Computed values

At the DFT (r2SCAN) level, NbMnNiIr (Pmmm) shows a convex hull distance ΔE_hull of 75 meV per atom, an atomization energy per atom of 5.73 eV per atom, a density of states at the Fermi level of 0.60 per eV per atom, a band-structure Sommerfeld coefficient γ_band of 5.60 mJ/(mol K²), a density of 11.98 g/cm³ and a ΔEf with SOC of -0.364 eV per atom.
At the DFT (r2SCAN) level, Er2S3 (No. 62) shows a S_vib at 50 K of 16.0 J/(mol K), a S_vib at 100 K of 50.5 J/(mol K), a S_vib at 200 K of 112.5 J/(mol K), a S_vib at 298 K of 156.5 J/(mol K), a S_vib at 600 K of 240.0 J/(mol K) and a S_vib at 1000 K of 303.0 J/(mol K).
At the DFT (r2SCAN) level, Mg6PdAg3 (P21/m) shows a convex hull distance ΔE_hull of 23 meV per atom, an atomization energy per atom of 2.57 eV per atom, a density of states at the Fermi level of 0.28 per eV per atom, a band-structure Sommerfeld coefficient γ_band of 6.6 mJ/(mol K²) and a density of 5.27 g/cm³.
In the lab, ZnSO4 (Pnma) shows a heat capacity of 99.06 J/(mol K) (298.15 K, low-temperature calorimetry by Weller). At the r2SCAN, quasi-harmonic to first order, at constant pressure, with the electrons' part, if any level, ZnSO4 (No. 82) shows a Cp(300 K) from r2SCAN of 97.8 J/(mol K).
According to r2SCAN+U, Mn2TiO6 (No. 162) has a heat capacity Cv at 50 K of 7.2 J/(mol K), a heat capacity Cv at 100 K of 40.5 J/(mol K), a heat capacity Cv at 200 K of 114.3 J/(mol K), a heat capacity Cv at 298 K of 158.4 J/(mol K), a heat capacity Cv at 600 K of 204.3 J/(mol K) and a heat capacity Cv at 1000 K of 216.9 J/(mol K).
At the r2SCAN+rVV10 level, LiScPuCl6 (No. 163) shows a convex hull distance ΔE_hull of 38 meV per atom, an atomization energy per atom of 4.28 eV per atom, a density of states at the Fermi level of 0.38 per eV per atom, a band-structure Sommerfeld coefficient γ_band of 8.10 mJ/(mol K²), a density of 3.81 g/cm³ and a ΔEf with SOC of -2.315 eV per atom.
At the DFT (r2SCAN) level, SrMgSn2 (Pnma) shows a convex hull distance ΔE_hull of 69 meV per atom, an atomization energy per atom of 2.98 eV per atom, a density of states at the Fermi level of 0.19 per eV per atom, a band-structure Sommerfeld coefficient γ_band of 1.84 mJ/(mol K²), a density of 4.85 g/cm³ and a ΔEf with SOC of -0.475 eV per atom.
At the DFT (r2SCAN) level, Pd2Au5Ga (Pbam) shows a convex hull distance ΔE_hull of 36 meV per atom, an atomization energy per atom of 3.72 eV per atom, a density of states at the Fermi level of 0.26 per eV per atom, a band-structure Sommerfeld coefficient γ_band of 4.88 mJ/(mol K²), a density of 15.85 g/cm³ and a ΔEf with SOC of -0.209 eV per atom.